Li2Cu3Be (space group P4/mmm)
functional: anisotropic Eliashberg theory in PBEsol
T$_{c}$ (aniso. Eliashberg): 0.0 K

CsFeO$_{2}$ (space group Ima2)
functional: HSE
highest magnetic moment on any atom: 3.71 μB
μ$_{0M}$: 0.00 T
energy advantage of parallel spin alignment over the best alternative arrangement: -343 meV per magnetic atom
experimental value: CsFeO2 (Pbca): ordered moment = 3.9 μB (for Fe, neutron powder diffraction)

calcium–oxygen complex in AlN
functional: VASP (PBE+U)
energy level above the valence-band maximum (VBM): 0.7051 eV
log10(h⁺ capture coeff.): -7.51 cm³/s
rate coefficient for radiative electron capture: 2.32 10⁻¹³ cm³/s

LuTiTaB6 (space group P-6m2)
functional: r²SCAN
volumetric mass density: 9.17 g/cc
cohesive energy: 6.93 eV atom⁻¹
D(E$_{F}$): 0.10 per eV per atom

ZrPtGe (space group F-43m)
functional: GGA-PBEsol
incompressibility: 160 GPa

BSO$_{4}$F (space group Cc)
functional: r²SCAN
volumetric mass density: 2.65 g/cc
energy above the convex hull of competing phases: -8 meV atom⁻¹
cohesive energy: 4.93 eV atom⁻¹

V$_{2}$BAs (space group R-3m)
functional: GGA-PBE
incompressibility: 170 GPa

GeSi4 (space group I41/a)
functional: r²SCAN
volumetric mass density: 2.98 g/cc
energy above the convex hull of competing phases: 4 meV atom⁻¹
cohesive energy: 4.51 eV atom⁻¹

Na$_{6}$Hg$_{5}$O$_{8}$ (space group C2/m)
functional: r²SCAN
net magnetization: 0.00 μB per atom

TiBAsO$_{6}$ (space group Fdd2)
functional: HSE
calculated min. direct gap: 5.51 eV
volumetric mass density: 2.87 g/cc
energy above the convex hull of competing phases: 74 meV atom⁻¹

HfCo$_{2}$B$_{2}$ (space group I4/mmm)
functional: r²SCAN
volumetric mass density: 10.56 g/cc
energy above the convex hull of competing phases: 14 meV atom⁻¹
cohesive energy: 6.27 eV atom⁻¹
D(E$_{F}$): 0.32 per eV per atom

CaZnSi (space group P6$_{3}$/mmc), treated as non-magnetic
functional: r²SCAN
volumetric mass density: 3.51 g/cc
cohesive energy: 3.27 eV atom⁻¹
D(E$_{F}$): 0.14 per eV per atom